When Ba(IO$_{3}$)$_{2}$·H$_{2}$O (P$\bar{1}$, no. 2) is calculated with r²SCAN, the B$_{0}$ is 34 GPa. As measured, BaH2I2O7 (C2/c) has a bulk modulus of 37.2 GPa (single crystal, 295 K, high-pressure single-crystal X-ray diffraction to 15 GPa).